DFT results

FeRuAlP (Pmm2), 2 + 2 superlattice; r²SCAN (remark: doubtful); ΔHf: -0.24 eV/atom
RaSrN4 (C2); r²SCAN; mean net atomic charge of Ra from Bader analysis: 1.44 e; mean net atomic charge of Sr from Bader analysis: 1.54 e; mean net atomic charge of N from Bader analysis: -0.75 e
Al3O3N (R-3m), Cr on Al's site, site 9d at 0.5 0 0.5; r2SCAN with HSE06 band edges (remark: further charges may be stable); zero-phonon line (ZPL) for electron capture at q = +1: 4.27 eV; relaxation energy for electron capture in charge state +1: 0.88 eV; average vibrational quantum for electron capture by a centre of charge +1: 92 meV; lower limit of the Huang-Rhys parameter for electron capture at q = +1: 9.6; classical barrier height Eb for radiationless electron capture at defect charge +1: 3.24 eV; vertical emission energy for radiative electron capture by the +1 state: 3.39 eV
tetragonal MgMn2O4 (I41/a); r2SCAN+U; stiffness matrix element C11: 247 GPa; stiffness matrix element C12: 93.9 GPa; stiffness matrix element C13: 137 GPa; stiffness matrix element C33: 222 GPa; stiffness matrix element C44: 90.0 GPa; stiffness matrix element C66: 32.4 GPa
triclinic Al4Ba3O9 (P-1), mobile holes (h⁺); HSE06+SOC (remark: The holes are so heavy that they may hop rather than move in bands, which the calculation assumes); highest power factor normalised by the relaxation time at 300 K: 3.4 ×10¹⁰ W/(m K² s)
hexagonal C2GeMo4Zn (P-6m2); r²SCAN; 4d orbital population per Mo atom (occupied states): 5.2; band center ε_4d − EF of occupied Mo states: -3.50 eV; 3d orbital population per Zn atom (occupied states): 9.9; band center ε_3d − EF of occupied Zn states: -7.07 eV; 4s orbital population per Ge atom (occupied states): 1.4; band center ε_4s − EF of occupied Ge states: -9.36 eV
fluoroperovskite CaCsF3; r²SCAN; bulk modulus K: 55 GPa; vs measured: bulk modulus = 50.9 GPa (from measured elastic constants)
monoclinic La6S5Se (C2/m); r2SCAN+rVV10; 5d orbital population per La atom (occupied states): 2.1; 4f orbital population per La atom (occupied states): 0.2; band center ε_4f − EF of occupied La states: -2.43 eV; 4p orbital population per Se atom (occupied states): 4.4; band center ε_4p − EF of occupied Se states: -4.37 eV; 3p orbital population per S atom (occupied states): 4.5
alpha-O2Te, holmium substituting for tellurium, in the growth that favours it most; r2SCAN with HSE06 band edges; E_form at the VBM (q = -1): 3.12 eV
hexagonal AgAuB2Pt6 (P6/mmm); r²SCAN; product of resistivity and electron mean free path along the least favourable axis: 12.1 ×10⁻¹⁶ Ω m²
α-quartz GeO2 (P3121), defect pair of aluminum substituting for germanium and yttrium substituting for germanium; r²SCAN (remark: Al_Ge–Y_Ge can rearrange into a lower defect); (0/-) charge transition level above the VBM: 1.79 eV; (-/2-) charge transition level above the VBM: 2.13 eV
rhombohedral B2Ba3Rh7 (R-3m); r²SCAN; energy width ΔE of the hyperbolic window: 0.00 eV; mean imaginary part of the interband dielectric function from 800 to 2500 nm: 42